First-principles data

1. Ti2WIn (Fm-3m), (110) surface: r2SCAN γ_surf 2.0 J/m2
2. RhZnMgO4 (Imma): PBEsol+U total (electronic + ionic) dielectric constant 13
3. Pt2Ni6Fe (C2/m): r2SCAN nearest-neighbour Ni–Ni distance 2.43 Å, nearest-neighbour bond length d(Fe–Ni) 2.45 Å, nearest-neighbour bond length d(Ni–Pt) 2.54 Å
4. MnGeSe3 (P2_1/m): r²SCAN+rVV10 maximum phonon frequency 261 cm-1, mean phonon frequency 142 cm-1, first-moment Debye temperature 273 K, width of the largest phonon bandgap 28 cm-1, zero-point energy 26.4 meV/atom, gravimetric heat capacity at constant volume (298 K) 0.327 J g⁻¹ K⁻¹
5. PtTa4 (Fmmm): HSE06 density of states within about 0.4 eV of the Fermi energy 0.772 states/eV per atom
6. Ag6Si2O7 (C2/m): r2SCAN (remark: elastically unstable) D_calc 6.35 g/cm3; vs lab value: Ag6Si2O7 (monoclinic, P2/c): density 6.58 g/cm³ (single crystal)
7. Mg2BaO3 (Immm): PBEsol lowest ω_opt(Γ) (< 0 if imaginary) 106.6 cm-1, direction-averaged lattice contribution to the thermal conductivity at 300 K 9.142 W m-1 K-1, average lattice thermal conductivity of the isotopically pure crystal at 300 K 9.316 W m-1 K-1
8. Sn2ZnCdSb4 (I-4), P = 4.5 GPa: PBEsol lowest ω_opt(Γ) (< 0 if imaginary) 18.06 cm-1
9. YOCl (Pmmn): MGGAC electron effective mass 0.98 m0
10. Zn2KCsAs2 (11-20) surface (P-3m1), slab thickness = 8.4 Å: HSE12 conduction band minimum below the vacuum level 2.0 eV
11. BiCu3La3As3 (R3c): r2SCAN volume per atom 22 Å³/atom
12. Al6Ge5 (R-3c), point defect H_{i}: r²SCAN with HSE06 band edges (+/−) defect level above the top of the valence band 0.56 eV, (+/−) defect level below the bottom of the conduction band 0.27 eV
13. Ir3Co3Mo2 (P-6m2): r2SCAN abs. cross section per particle volume (small sphere in water, 400–700 nm) 6.1 μm²/μm³, abs. cross section per particle volume (small sphere in water, 700–1350 nm) 2.3 μm²/μm³
14. ZnCoSr2N (P4/mmm): r2SCAN Bader partial charge averaged over Sr sites 1.29 e, Bader partial charge averaged over Co sites 0.03 e, Bader partial charge averaged over Zn sites -1.07 e, Bader partial charge averaged over N sites -1.54 e
15. corundum (Al2O3), Mg_{Al}-N_{O} complex: PBE0 (remark: Mg_Al–N_O(-2) is lower with its parts further apart) binding energy (positive = bound) for Mg_{Al} (q = -1) + N_{O} (q = -1) → (Mg_{Al}-N_{O}) (q = -2) -1.01 eV
16. AgSc2Si3 (Fmmm): r2SCAN 11 component of the elastic stiffness tensor in Voigt notation 120 GPa, 12 component of the elastic stiffness tensor in Voigt notation 53.6 GPa, 13 component of the elastic stiffness tensor in Voigt notation 52.6 GPa, 22 component of the elastic stiffness tensor in Voigt notation 227 GPa, 23 component of the elastic stiffness tensor in Voigt notation 105 GPa, 33 component of the elastic stiffness tensor in Voigt notation 231 GPa
17. SnTi2C MAX phase: rVV10 bulk modulus K 132 GPa; vs lab value: bulk modulus 152 GPa (211 MAX phase, hexagonal, powder, 300 K, high-pressure synchrotron XRD in DAC)
18. NiSiGe (Pmn2_1): r2SCAN (remark: without LO-TO splitting) highest-frequency Γ mode without LO–TO splitting 384 cm-1
19. Pr2GeAs (Cmcm): r2SCAN D_calc 6.51 g/cm3, energy relative to competing phases 10 meV/atom, density of states at the Fermi energy 0.37 per eV per atom
20. SrNbIr2Al (I-4m2): r2SCAN reflectance at a wavelength of 450 nm 45 %, reflectance at a wavelength of 550 nm 47 %, reflectance at a wavelength of 633 nm 49 %, reflectance at a wavelength of 650 nm 47 %
21. Mn5CuSe8 (F-43m): r2SCAN nearest-neighbour bond length d(Cu–Se) 2.41 Å, nearest-neighbour bond length d(Mn–Se) 2.47 Å
22. TiIn2Sn (Pbam): r2SCAN energy relative to competing phases 15 meV/atom, E_coh per atom 3.38 eV/atom, density of states at the Fermi energy 0.38 per eV per atom
23. orthorhombic perovskite ScTbO3: r2SCAN electron Fröhlich parameter αe 4.55, polaron binding energy for electrons 343 meV, hole Fröhlich parameter αh 3.34, binding energy E_pol of a hole polaron 248 meV, effective longitudinal optical phonon frequency 70 meV
24. Co2CuSnGe (P-6m2): r²SCAN+rVV10 bulk modulus K 143 GPa